Computed values

With DFT (r2SCAN), we obtain for orthorhombic chromium fluoride Cr2F7 (Imma, No. 74) a magnetic moment of 0.00 μB/atom. With DFT (r2SCAN), we obtain for MgTiPt2As2 (R3m) a magnetic moment of 0.00 μB/atom. Calculations on monoclinic titanium tantalum telluride TiTaTe4 (P2/m, No. 10) with r2SCAN+rVV10 yield a magnetic moment of 0.00 μB/atom. Calculations on monoclinic barium magnesium chloride Ba2MgCl6 (P2_1/c, No. 14) with r2SCAN+rVV10 yield a magnetic moment of 0.00 μB/atom. Calculations on tetragonal intermetallic Ti3Cd2 (I4/mmm, No. 139) with r2SCAN+rVV10 yield a magnetic moment of 0.00 μB/atom. With r2SCAN+rVV10, we obtain for trigonal MgKHF2 (P-3m1, No. 164) a magnetic moment of 0.00 μB/atom. With r2SCAN+U, we obtain for orthorhombic strontium manganese oxide Sr4Mn3O9 (Immm, No. 71) (remark: the magnetic order is undecided) a magnetic moment of 0.00 μB/atom. With r2SCAN+U+rVV10, we obtain for monoclinic Y2NiMnO6 (yttrium nickel manganite) (P2_1/c, No. 14) a magnetic moment of 0.50 μB/atom. Measurements on Y2NiMnO6 (P21/c) find a saturation moment per atom of 0.497 μB (polycrystal, 5 K, magnetization up to 5 T). With DFT (r2SCAN), we obtain for trigonal lithium vanadium oxide Li2VO2 (P-3m1, No. 164) a magnetic moment of 0.00 μB/atom. With DFT (r2SCAN), we obtain for TaNb4Te4 (P-1) a magnetic moment of 0.00 μB/atom. Calculations on tetragonal gold chromium oxide Au2CrO4 (I4_1/amd, No. 141) with DFT (PBE) yield a magnetic moment of 0.00 μB/atom. With DFT (r2SCAN), we obtain for trigonal magnesium iron tin sulfide MgFe2SnS6 (P-3m1, No. 164) a magnetic moment of 0.00 μB/atom.